Compound & Symmetry & Case & Functional & Remark & Result & experimental value \\
\hline
Y$_5$Pt$_3$ & No. 193 & - & DFT (r2SCAN) & - & calculated band gap with spin-orbit coupling 0.00 eV & - \\
Mg$_4$Pt & No. 55 & - & DFT (r2SCAN) & - & calculated band gap with spin-orbit coupling 0.00 eV & - \\
Ir2AuZn3 & Cmmm & - & DFT (r2SCAN) & - & calculated band gap with spin-orbit coupling 0.00 eV & - \\
Pd3TlH & Pm-3m & - & DFT (r2SCAN) & - & calculated band gap with spin-orbit coupling 0.00 eV & - \\
Ca$_2$Ag$_2$Sn & No. 15 & - & DFT (r2SCAN) & - & calculated band gap with spin-orbit coupling 0.00 eV & - \\
HfV4B2 & Cmmm & - & DFT (r2SCAN) & - & calculated band gap with spin-orbit coupling 0.00 eV & - \\
Ba$_4$PbZr$_2$PoO$_{12}$ & No. 146 & - & r2SCANh & - & calculated band gap with spin-orbit coupling 2.40 eV; density 7.20 g/cm³; energy above competing phases 7 meV/atom & - \\
Sc$_5$Ir$_2$Ga$_5$ & No. 71 & - & DFT (r2SCAN) & - & calculated band gap with spin-orbit coupling 0.00 eV & - \\
YZrTe$_3$ & No. 11 & - & r2SCAN+rVV10 & - & calculated band gap with spin-orbit coupling 0.00 eV & - \\
Rh$_5$Pt & No. 123 & - & DFT (r2SCAN) & - & calculated band gap with spin-orbit coupling 0.00 eV & - \\
ScTaFeRu & F-43m & - & DFT (r2SCAN) & - & calculated band gap with spin-orbit coupling 0.00 eV & - \\
ordered Hg$_{0.5}$Zn$_{0.5}$O & No. 122 & - & DFT (r2SCAN) & - & calculated band gap with spin-orbit coupling 0.00 eV & - \\
Sm$_2$Pt$_6$P$_3$ & No. 141 & - & DFT (r2SCAN) & 4f levels left out & calculated band gap with spin-orbit coupling 0.00 eV & - \\
CuMnTeS & R3m & - & DFT (r2SCAN) & - & calculated band gap with spin-orbit coupling 0.00 eV & - \\
NbRuTe$_2$ & No. 14 & - & r2SCAN+rVV10 & - & calculated band gap with spin-orbit coupling 0.00 eV & - \\
ZrPd$_5$Au$_2$ & No. 55 & - & DFT (r2SCAN) & - & calculated band gap with spin-orbit coupling 0.00 eV & - \\
RbPtUS$_3$ & No. 63 & - & DFT (r2SCAN) & - & calculated band gap with spin-orbit coupling 0.00 eV & - \\
Cu$_3$Au$_2$Si & No. 8 & - & DFT (r2SCAN) & - & calculated band gap with spin-orbit coupling 0.00 eV & - \\
Pt15Zn4Sb & P4/mmm & - & DFT (r2SCAN) & - & calculated band gap with spin-orbit coupling 0.00 eV & - \\
Ba$_3$IrZn$_2$ & No. 62 & - & DFT (r2SCAN) & - & calculated band gap with spin-orbit coupling 0.00 eV & - \\
MoSeS & No. 194 & disordered solid solution & hybrid DFT (HSE06) & - & calculated band gap with spin-orbit coupling 1.44 eV; calculated least direct gap 1.92 eV; calculated gap bowing -0.02 eV & MoSeS (Janus 1H monolayer, P3m1): optical gap 1.75 eV (monolayer, 77 K, photoluminescence) \\
Sc2RuPt3Si4 & P-4m2 & - & DFT (r2SCAN) & - & calculated band gap with spin-orbit coupling 0.00 eV & - \\
RhIr$_6$Pt & No. 123 & - & DFT (r2SCAN) & - & calculated band gap with spin-orbit coupling 0.00 eV & - \\
Rh9Ir2Pt & P4/mmm & - & DFT (r2SCAN) & - & calculated band gap with spin-orbit coupling 0.00 eV & - \\
Bi$_{0.25}$Y$_{0.75}$VO$_4$ & No. 141 & disordered solid solution & hybrid DFT (HSE06) & - & calculated band gap with spin-orbit coupling 4.13 eV & - \\
CuMg$_{30}$GaV$_{16}$O$_{72}$ & No. 143 & - & hybrid DFT (HSE06) & - & calculated band gap with spin-orbit coupling 2.03 eV & - \\
Tl$_4$BiSc$_3$Te$_8$ & No. 166 & - & r2SCAN+rVV10 & - & calculated band gap with spin-orbit coupling 0.00 eV & - \\
Zr$_4$IrPd & No. 124 & - & DFT (r2SCAN) & - & calculated band gap with spin-orbit coupling 0.00 eV & - \\
TiSnSe & No. 129 & - & DFT (r2SCAN) & - & calculated band gap with spin-orbit coupling 0.00 eV & - \\
Y2Pd4Pt2B & P4/mmm & - & DFT (r2SCAN) & - & calculated band gap with spin-orbit coupling 0.00 eV & - \\
LaYAu$_2$Ge$_2$ & No. 156 & - & hybrid DFT (HSE06) & - & calculated band gap with spin-orbit coupling 0.00 eV & - \\
Pd$_{12}$GaBi$_3$ & No. 123 & - & DFT (r2SCAN) & - & calculated band gap with spin-orbit coupling 0.00 eV & - \\